DFT results

- cubic PdBiTe (space group No. 198): r2SCAN+rVV10 energy above hull 0.0 meV/atom, cohesive energy 3.53 eV/atom, states at Fermi level 0.46 per eV per atom, unenhanced Sommerfeld coefficient 3.24 mJ/(mol K²), density 9.84 g/cm³, formation energy with spin-orbit coupling -0.331 eV/atom [lab value: density = 10 g/cm³ (michenerite, X-ray density, approximate)]
- orthorhombic Cu4Y3Ge4 (space group No. 71), element: Y: r2SCAN, harmonic ratio of the lowest phonon gap's upper edge to its lower (1 if there is no gap) by r2SCAN 1, zero-point energy by r2SCAN 28.4 meV per atom, vibrational entropy at 298 K by r2SCAN 382 J/(mol K), mean frequency of Y's vibrations by r2SCAN 151 cm⁻¹, mean force constant of Y by r2SCAN 129 N/m, root-mean-square displacement of Y along one axis at 0 K by r2SCAN 0.0374 Å
- CoNi (space group P-3m1): PBEsol+DMFT electronic heat capacity coefficient γ 29.32 mJ/(mol K²)
- monoclinic Pd2RhMg8 (space group No. 12): r²SCAN energy above hull 32 meV/atom, cohesive energy 2.87 eV/atom, states at Fermi level 0.36 per eV per atom, unenhanced Sommerfeld coefficient 9.3 mJ/(mol K²), density 4.22 g/cm³
- V2F7 (space group C2/c): r2SCAN+U isochoric heat capacity (50 K) 37.8 J/(mol K), isochoric heat capacity (100 K) 87.3 J/(mol K), isochoric heat capacity (200 K) 150.3 J/(mol K), isochoric heat capacity (298 K) 180.9 J/(mol K), isochoric heat capacity (600 K) 211.5 J/(mol K), isochoric heat capacity (1000 K) 219.6 J/(mol K)
- monoclinic Al3Co7 (space group No. 12): r²SCAN energy above hull 34 meV/atom, cohesive energy 4.67 eV/atom, states at Fermi level 0.51 per eV per atom, unenhanced Sommerfeld coefficient 12.0 mJ/(mol K²), density 7.17 g/cm³
- monoclinic Ti2Se (space group No. 12): r²SCAN energy above hull 31 meV/atom, cohesive energy 4.86 eV/atom, states at Fermi level 0.59 per eV per atom, unenhanced Sommerfeld coefficient 4.14 mJ/(mol K²), density 5.28 g/cm³
- SrCaSb2As2 (space group Pm): r2SCAN+rVV10 energy above hull 31 meV/atom, cohesive energy 3.49 eV/atom, states at Fermi level 0.27 per eV per atom, unenhanced Sommerfeld coefficient 3.78 mJ/(mol K²), density 5.31 g/cm³, formation energy with spin-orbit coupling -0.844 eV/atom
- Sc3Ti3FeSb2 (space group P-62m): PBEsol+DMFT electronic heat capacity coefficient γ 47.565 mJ/(mol K²)
- tetragonal SnPd3La2Ge4 (space group No. 115): r²SCAN energy above hull 50 meV/atom, cohesive energy 4.66 eV/atom, states at Fermi level 0.29 per eV per atom, unenhanced Sommerfeld coefficient 6.8 mJ/(mol K²), density 8.15 g/cm³, formation energy with spin-orbit coupling -0.764 eV/atom
- monoclinic Pd2Y6N (space group No. 14): r²SCAN energy above hull 25 meV/atom, cohesive energy 5.02 eV/atom, states at Fermi level 0.94 per eV per atom, unenhanced Sommerfeld coefficient 19.89 mJ/(mol K²), density 5.79 g/cm³
- tetragonal Zr2NbCN2 (space group No. 107): PBEsol+DMFT electronic heat capacity coefficient γ 4.890 mJ/(mol K²)
- trigonal PuCm2O6 (space group No. 164): r2SCAN+U energy above hull 0.0 meV/atom, states at Fermi level 0.30 per eV per atom, unenhanced Sommerfeld coefficient 0.84 ×10⁻⁴ k_B/K per atom, density 11.63 g/cm³, net moment 16 μB per formula unit
- orthorhombic Al4CoRhPt2 (space group No. 65): PBEsol+DMFT electronic heat capacity coefficient γ 7.296 mJ/(mol K²)
- monoclinic Cd2Tl2TeO6 (space group No. 12): r2SCAN, harmonic ratio of the lowest phonon gap's upper edge to its lower (1 if there is no gap) by r2SCAN 1.04, zero-point energy by r2SCAN 50.0 meV per atom, vibrational entropy at 298 K by r2SCAN 334 J/(mol K)
- monoclinic Sc2MnLi3S6 (space group No. 12): r²SCAN energy above hull 28 meV/atom, cohesive energy 4.52 eV/atom, states at Fermi level 0.09 per eV per atom, unenhanced Sommerfeld coefficient 2.5 mJ/(mol K²), density 2.85 g/cm³
- orthorhombic Ru2LaAsN (space group No. 63): r²SCAN energy above hull 27 meV/atom, cohesive energy 5.59 eV/atom, states at Fermi level 0.48 per eV per atom, unenhanced Sommerfeld coefficient 5.65 mJ/(mol K²), density 8.83 g/cm³
- orthorhombic Ti2PdBa4O10 (space group No. 64): r²SCAN vibrational entropy (50 K) 41 J/(mol K), vibrational entropy (100 K) 126 J/(mol K), vibrational entropy (200 K) 284 J/(mol K), vibrational entropy (298 K) 411 J/(mol K), vibrational entropy (600 K) 673 J/(mol K), vibrational entropy (1000 K) 882 J/(mol K)
- tetragonal Sn3Zn5Sr2 (space group No. 99): r²SCAN energy above hull 41 meV/atom, cohesive energy 2.44 eV/atom, states at Fermi level 0.25 per eV per atom, unenhanced Sommerfeld coefficient 5.9 mJ/(mol K²), density 6.13 g/cm³, formation energy with spin-orbit coupling -0.368 eV/atom
- monoclinic SnY6S5 (space group No. 12): r²SCAN energy above hull 41 meV/atom, cohesive energy 5.57 eV/atom, states at Fermi level 0.36 per eV per atom, unenhanced Sommerfeld coefficient 10.1 mJ/(mol K²), density 4.96 g/cm³, formation energy with spin-orbit coupling -2.010 eV/atom
- cubic NbTaBa2O6 (space group No. 225): PET-OMAD-S (machine-learned potential) mean linear thermal expansion coefficient at 300 K 6.516 10⁻⁶/K, mean Grüneisen parameter at 300 K 1.432, heat capacity at constant pressure at 300 K 206.2 J/(mol K), entropy at 298.15 K 228.3 J/(mol K)
- Sr2ZnGe2O7 (space group P-421m): r2SCAN, harmonic, at constant volume harmonic heat capacity at 298 K by r2SCAN 232 J/(mol K)
- trigonal Mo3HfC2N2 (space group No. 156): PBEsol+DMFT electronic heat capacity coefficient γ 6.976 mJ/(mol K²)
- cubic GaNiMo2 (space group No. 216), in the unit cell of Fe2NiGa: PBEsol+DMFT electronic heat capacity coefficient γ 11.700 mJ/(mol K²)
- monoclinic TaNiNdCaO6 (space group No. 7): a learned potential, harmonic, on a structure that the potential relaxed and DFT didn't ratio of the lowest phonon gap's upper edge to its lower (1 if there is no gap) by a learned potential 1.03, zero-point energy by a learned potential 62.0 meV per atom, vibrational entropy at 298 K by a learned potential 207 J/(mol K)
- tetragonal RhFeSe2 (space group No. 115), 2D slab, thickness of 3 layers: PBEsol+DMFT electronic heat capacity coefficient γ 5.488 mJ/(mol K²)
- tetragonal Ga5RuMg (space group No. 123): r²SCAN energy above hull 108 meV/atom, cohesive energy 3.35 eV/atom, states at Fermi level 0.28 per eV per atom, unenhanced Sommerfeld coefficient 4.62 mJ/(mol K²), density 6.68 g/cm³
- Mo2Pd9Cu (space group P4/mmm): r²SCAN energy above hull 59 meV/atom, cohesive energy 4.37 eV/atom, states at Fermi level 0.53 per eV per atom, unenhanced Sommerfeld coefficient 15.0 mJ/(mol K²), density 11.42 g/cm³
- primitive tetragonal Rh4DyB4: r²SCAN energy above hull 16 meV/atom, states at Fermi level 0.47 per eV per atom, unenhanced Sommerfeld coefficient 9.99 mJ/(mol K²), density 9.84 g/cm³
- tetragonal Au3PdSr2Ge4 (space group No. 115): r²SCAN energy above hull 12 meV/atom, cohesive energy 3.91 eV/atom, states at Fermi level 0.45 per eV per atom, unenhanced Sommerfeld coefficient 10.7 mJ/(mol K²), density 9.15 g/cm³, formation energy with spin-orbit coupling -0.574 eV/atom
- BaLa3Al2 (space group Pmc21): r²SCAN energy above hull 94 meV/atom, cohesive energy 3.73 eV/atom, states at Fermi level 0.90 per eV per atom, unenhanced Sommerfeld coefficient 12.72 mJ/(mol K²), density 5.17 g/cm³
- orthorhombic Ag3Sb (space group No. 59): r²SCAN energy above hull 44 meV/atom, cohesive energy 2.74 eV/atom, states at Fermi level 0.20 per eV per atom, unenhanced Sommerfeld coefficient 1.88 mJ/(mol K²), density 9.50 g/cm³, formation energy with spin-orbit coupling 0.046 eV/atom [lab value: formation enthalpy = -0.5199 kJ/mol (powder); Ag3Sb (dyscrasite): density = 9.74 g/cm³]